First-principles data

## tetragonal Ta₄CuSi in I422
r2SCAN results
shear modulus of elasticity: 141 GPa
E: 350 GPa
Poisson's ratio (μ): 0.24
density: 14.2 g/cm³
bulk modulus of elasticity: 224 GPa
A_U: 0.12

## orthorhombic Co₅Si in Pmmn
r2SCAN results
shear modulus of elasticity: 70.6 GPa
E: 189 GPa
Poisson's ratio (μ): 0.34
density: 8.25 g/cm³
bulk modulus of elasticity: 192 GPa
A_U: 5.9

## tetragonal LaMg₄Zn₈ in I4/mmm
r2SCAN results
shear modulus of elasticity: 49.2 GPa
E: 119 GPa
Poisson's ratio (μ): 0.21
density: 5.52 g/cm³
bulk modulus of elasticity: 68.7 GPa
A_U: 0.20

## Y6Ge2PSe3 in C2/m
r2SCAN results
shear modulus of elasticity: 52.3 GPa
E: 128 GPa
Poisson's ratio (μ): 0.22
density: 5.34 g/cm³
bulk modulus of elasticity: 76.3 GPa
A_U: 0.44

## orthorhombic Cr₂IrAl₂B₂ in Cmmm
r2SCAN results
shear modulus of elasticity: 175 GPa
E: 425 GPa

## monoclinic La₈Mg₂Zn in C2/m
r2SCAN results
shear modulus of elasticity: 16.0 GPa
E: 41.1 GPa
Poisson's ratio (μ): 0.28
density: 5.53 g/cm³
bulk modulus of elasticity: 31.8 GPa
A_U: 1.4

## tetragonal Sr₅Mg₄In in P4/mmm
r2SCAN results
shear modulus of elasticity: 13.9 GPa
E: 34.5 GPa
Poisson's ratio (μ): 0.24
density: 2.99 g/cm³
bulk modulus of elasticity: 22.3 GPa
A_U: 2.2

## BaPd2GaAl in P4/nmm
r2SCAN results
shear modulus of elasticity: 14.1 GPa
E: 39.1 GPa
Poisson's ratio (μ): 0.39
density: 6.91 g/cm³
bulk modulus of elasticity: 51.2 GPa
A_U: 6.2

## tetragonal bismuth copper oxyselenide in P4/nmm
r2SCAN results
shear modulus of elasticity: 33.3 GPa
E: 88.5 GPa
Poisson's ratio (μ): 0.33
density: 8.81 g/cm³
bulk modulus of elasticity: 84.5 GPa
A_U: 0.39
observed: Young's modulus = 76.5 GPa (298 K), Poisson's ratio = 0.25 (298 K), density = 8.9 g/cm³ (298 K, theoretical density from cell), bulk modulus = 83 GPa (powder, synchrotron XRD in diamond anvil cell)

## MgCuP in F-43m
r2SCAN results
shear modulus of elasticity: 43.0 GPa
E: 111 GPa
Poisson's ratio (μ): 0.29
density: 4.05 g/cm³
bulk modulus of elasticity: 86.6 GPa
A_U: 0.00

## tetragonal RbMn₈As₄Te₂ in I4/mmm
r2SCAN results
shear modulus of elasticity: 14 GPa
E: 36 GPa

## monoclinic Tl₂Nb₃Cl₉ in C2/m
r²SCAN+rVV10 results
shear modulus of elasticity: 7 GPa
E: 19 GPa

## SrGaAl in P4/nmm
r2SCAN results
shear modulus of elasticity: 32.5 GPa
E: 77.4 GPa
Poisson's ratio (μ): 0.19
density: 4.11 g/cm³
bulk modulus of elasticity: 40.9 GPa
A_U: 0.33

## tetragonal BaPd₂O₄ in I4₁/a
r2SCAN results
shear modulus of elasticity: 25.3 GPa
E: 69.8 GPa
Poisson's ratio (μ): 0.38
density: 6.73 g/cm³
bulk modulus of elasticity: 90.7 GPa
A_U: 5.9

## CoGeAs in P21/c
r2SCAN results
shear modulus of elasticity: 75.1 GPa
E: 189 GPa
Poisson's ratio (μ): 0.26
density: 7.58 g/cm³
bulk modulus of elasticity: 126 GPa
A_U: 2.2

## orthorhombic BaCaAg₃ in Cmcm
r2SCAN results
shear modulus of elasticity: 15.7 GPa
E: 41.4 GPa
Poisson's ratio (μ): 0.31
density: 5.83 g/cm³
bulk modulus of elasticity: 35.5 GPa
A_U: 0.38